First-principles data

cubic As6 Hf4 Ru7 (Im-3m) | r2SCAN | states at Fermi level with spin-orbit coupling 0.48 per eV per atom
monoclinic Ag1 Cu3 Si2 Te8 Zn2 (C2) | M08-SO | theoretical smallest direct gap 2.986 eV
monoclinic Ag2 Mg8 Rh1 (C2/m) | r2SCAN | plasma frequency 5.78 eV | rms Fermi velocity 8.60 ×10⁵ m/s | resistivity times mean free path 13.2 ×10⁻¹⁶ Ω m² | lowest plasma frequency 4.95 eV | highest plasma frequency 6.35 eV | resistivity times mean free path along best axis 10.9 ×10⁻¹⁶ Ω m²
HfSnSi2O7 (C2), Si on Hf's site | r2SCAN with HSE06 band edges (remark: further charges may be stable) | zero phonon line (electron capture at charge +1) 2.65 eV | relaxation energy (electron capture at charge +1) 1.30 eV | mean phonon energy (electron capture at charge +1) 63 meV | classical barrier to nonradiative capture (electron capture at charge +1) 0.35 eV | emission peak if radiative (electron capture at charge +1) 1.35 eV | emission width at 300 K (electron capture at charge +1) 0.74 eV
a-Ge<sub>34</sub>Te<sub>66</sub> (at.%) | r2SCAN with HSE06's shift (remark: a learned potential made the glass; this method failed a lab check: Tauc gap, between like materials) | theoretical Tauc gap 0.474 eV
tetragonal Pd5 Se1 Y1 (P4/mmm) | revTPSS | reflectance at 589 nm 53.97 % | refractive index at 193 nm 1.363 | extinction coefficient at 193 nm 1.649
Mg4Co7Sb6 (Im-3m) | r2SCAN | field gradient Vzz (Mg) 2.32 ×10²¹ V/m² | field gradient's asymmetry (Mg) 0.02 | quadrupole coupling size (Mg) 11.2 MHz | highest NQR line (Mg) 3.35 MHz | field gradient Vzz (Sb) 2.52 ×10²¹ V/m² | field gradient's asymmetry (Sb) 0.20
a-O<sub>66.67</sub>Zr<sub>33.33</sub>, Pt interstitial defect (Pt<sub>i</sub>) | HSE06 (remark: this method missed its lab check; a learned potential made the glass; often inside a band) | standard deviation over sites of the vertical level above valence band (charge +3 to +4) 0.19 eV | standard deviation over sites of the vertical level above valence band (charge +2 to +3) 0.22 eV
cubic ordered GaSb<sub>0.25</sub>As<sub>0.75</sub> (P-43m), C substituting for Sb (C<sub>Sb</sub>), under the most favorable growth conditions for the defect | r2SCAN+rVV10 with HSE06 band edges | formation energy with Fermi level in mid gap 1.27 eV
Sr5V3O12Br (P63/m), at 300 K | r2SCAN | frequency below which heat is carried (90%) 175 cm-1
cubic Pt1 Si1 Ti1 (F-43m) | PBEsol | lowest optical phonon at the zone centre (negative if imaginary) 258.4 cm⁻¹ | mean lattice thermal conductivity at 300 K 31.42 W/(m K) | mean lattice thermal conductivity at 300 K with a single isotope of each element 32.91 W/(m K)
β-copper(II) phosphinate | r2SCAN+rVV10 | formation energy -1.05 eV/atom
trigonal Co2 F6 Ra1 (P-31m) | r2SCAN+U | hole mass (in the ab plane) 18 m_e | hole mass (along c) 9.9 m_e
La4FeSb2Se10 (Pbcm) | RPBE | spin moment of Fe 3.13 μB
double perovskite Sr<sub>2</sub>ScReO<sub>6</sub> | r2SCAN | distance to the next valence band of its spin 0.00 eV
FeRu4In5 (P4/mmm) | r2SCAN | magnetic moment 0.26 μB/atom
hexagonal B1 Sb1 Ta2 (P6<sub>3</sub>/mmc), 121Sb Mössbauer spectrum | r2SCAN | isomer shift against InSb (Sb) 1.27 mm/s | quadrupole coupling (Sb) 4.78 mm/s | field gradient Vzz (Sb) -10.9 ×10²¹ V/m² | field gradient's asymmetry (Sb) 0.00
monoclinic Ag1 O8 Te1 Zr2 (C2/m) | r2SCAN shifted to the HSE06 gap | theoretical onset above band gap 0.17 eV | onset of direct absorption at 10 per μm 2.27 eV | direct absorption at 589 nm 0.00 per μm | efficiency of an ideal solar cell 0.5 μm thick by direct absorption 15.7 %
monoclinic Mn<sub>3</sub>(PO<sub>4</sub>)<sub>2</sub> (trimanganese bis(orthophosphate)) (P2<sub>1</sub>/c) | r2SCAN+U | elastic constant (C46) 6.2 GPa
tetragonal Au1 Ca5 Pd2 (I4/mcm), (101)-oriented surface, outermost layer Ca, subsurface Ca and Pd and, on the other side, outermost layer Ca, subsurface Pd | r2SCAN | mean surface energy 0.70 J/m² | mean tensile surface stress averaged over directions 0.8 N/m
monoclinic ordered Hf<sub>0.5</sub>Ti<sub>0.5</sub>Se<sub>2</sub> (Cm) | r2SCAN+D3(BJ) | energy relative to the C2/m order 0.353 meV/atom
TiSi<sub>2</sub> (010) [Fddd]/zinc-blende AlSb (110) | r2SCAN+rVV10 (remark: this method failed a lab check: work of separation) | work of separation 1.38 J/m²
Al4P3As (R3m), on the lattice of Ga4P3As | r2SCAN | theoretical smallest direct gap 2.612 eV
rutile iron difluoride (P4<sub>2</sub>/mnm) | B3LYP | spin moment of Fe 3.44 μB [observed: ordered moment 3.93 μB (rutile, single crystal, for Fe, high-energy nonresonant magnetic x-ray diffraction)]
rhombohedral O6 Pb1 Rb2 Se2 (R-3m) | r2SCAN with spin–orbit coupling | valence spin splitting 0.00 meV | valence spin splitting coefficient α 0.00 eV Å | conduction spin splitting 0.00 meV | conduction spin splitting coefficient α 0.00 eV Å
orthorhombic Ca3 Pt1 Sb2 (Pnma) | r2SCAN+rVV10 | energy above hull 6 meV/atom | cohesive energy 4.21 eV/atom | density 5.66 g/cm³ | formation energy with spin-orbit coupling -1.139 eV/atom
hexagonal tungsten silicide, (0001)-oriented surface, outermost layer WSi<sub>2</sub>, subsurface WSi<sub>2</sub> | r2SCAN | work function 4.16 eV [observed: WSi2 (I4/mmm): work function 4.7 eV (300 K)]
SrCu(OH)4·H2O (P2/c), (10-1) surface, ending in H over half a plane of O and Cu, from the bulk band edges | r2SCAN | surface electron affinity 3.07 eV
trigonal Ca2 O3 Sr1 (P-3m1), La substituting for Ca (La<sub>Ca</sub>), under the most favorable growth conditions for the defect | r2SCAN with HSE06 band edges (remark: further charges may be stable) | formation energy with Fermi level at valence band top (charge +1) -3.90 eV | formation energy with Fermi level at valence band top (charge 0) 1.07 eV
orthorhombic BaCu<sub>2</sub>S<sub>2</sub>, Cu 2p core level, reference: copper, in space group 225 | r2SCAN | binding energy from the valence band top 932.78 eV | binding energy shift 0.08 eV | initial state part of the shift -1.00 eV | screening part of the shift 1.08 eV
Co3Zn5 (Cmmm) | r2SCAN | shear modulus 56.9 GPa | Young's modulus 150 GPa | Poisson ratio 0.32 | density 8.37 g/cm³ | hydrostatic bulk modulus 136 GPa | universal anisotropy index 2.5
hexagonal Al2 Ni1 Zr6 (P-62m) | r2SCAN | electrons per atom (filled shells, Zr 4d) 3.1 | band centre from the Fermi level (filled shells, Zr 4d) -1.46 eV | electrons per atom (filled shells, Ni 3d) 8.7 | band centre from the Fermi level (filled shells, Ni 3d) -2.65 eV | electrons per atom (filled shells, Al 3p) 2.4 | band centre from the Fermi level (filled shells, Al 3p) -1.93 eV